With r2SCAN, we obtain for Mg3PdZn2 (space group Cmmm) a cell volume per atom of 17 Å³/atom.

With r2SCAN, we obtain for La3Ni2Zn9 (space group Immm) a cell volume per atom of 18 Å³/atom.

Calculations on spinel LiTi2O4 (space group Fd-3m) with r2SCAN yield a cell volume per atom of 11 Å³/atom. In experiments on LiTi2O4 (Fd-3m), the volume is 10.55 Å³/atom (diffraction).

With r2SCAN+rVV10, we obtain for Sr3AlAs3 (space group #64) a cell volume per atom of 28 Å³/atom. When Sr3AlAs3 (Cmce) is measured, the volume is 28.48 Å³/atom (200 K, diffraction).

Calculations on CoGaSn2Sb3 (space group #2) with r2SCAN+rVV10 yield a cell volume per atom of 27 Å³/atom.

Calculations on LaLu5IrSe2 (space group #38) with r2SCAN yield a cell volume per atom of 24 Å³/atom.

Calculations on LaPd2Ga4 (space group #62) with r2SCAN yield a cell volume per atom of 19 Å³/atom.

With r2SCAN, we obtain for TaZnAl2 (space group I4/mmm) a cell volume per atom of 16 Å³/atom.